DFT results

Sr3Ho4O9 in R32; HSE06 (remark: 4f levels left out); calculated min. direct gap: 4.91 eV
ErPdGe in Pnma, #62; PBE; density: 9.92 g/cc; signed distance to the hull of all other phases (positive above): 13 meV/atom; DOS(EF): 0.46 per eV per atom
Ca2C in Fm-3m, #225; r²SCAN; magnetic moment per atom: 0.0 μ_B/atom
L12 NbCo3, (001) biaxial strain, ε∥ = -3%, ε⊥ = 0; PET-OMAD-S (machine-learned potential); elastic strain energy: 36.74 meV/atom; average in-plane stress (σxx + σyy)/2 (tensile > 0): -19.50 GPa
PtIF in Pc, #7; r2SCAN+rVV10; magnetic moment per atom: 0.0 μ_B/atom
monoclinic HfO2 in P21/c, #14; PBEsol; V/N: 11 Å³ per atom [measured: volume = 11.53 Å³/atom (diffraction)]
CdGa4Bi4S in R3m, #160; r2SCAN+rVV10; quasi-static Q_LSPR (−ε1/ε2) at 633 nm: 0.00; reflectance R at λ = 633 nm: 44 %; visible light transmittance of a film 10 nm thick: 36 %; reflectivity difference ΔR between polarisations at λ = 633 nm: 1 points
ThPdSn in F-43m; HSE06; calculated min. direct gap: 0.77 eV
GeSi13 in R3m, #160; optB88-vdW; calculated energy band gap: 0.8 eV
AuCu3-type YIn3 in Pm-3m, +1% biaxial strain in the (001) plane; r²SCAN; lowest zone-center optical phonon frequency (negative if imaginary): 86.24 cm⁻¹; ρph(300 K) in the ab plane: 14.31 micro-ohm cm; phonon-induced electrical resistivity in the c direction at 300 K: 12.87 micro-ohm cm; dimensionless electron–phonon coupling λel-ph: 0.492; electron mean free path at 300 K: 9.328 nm [measured: unstrained YIn3 (Pm-3m): resistivity = 8 μΩ cm (single crystal, 295 K, four-wire resistance)]
chalcopyrite AgFeSe2; HSE06; ΔEf: -0.4 eV per atom
Si: the Si(001) surface with 2 Cl and 2 H added, structure abbc45; PBEsol; energy change from the start: -1.61 eV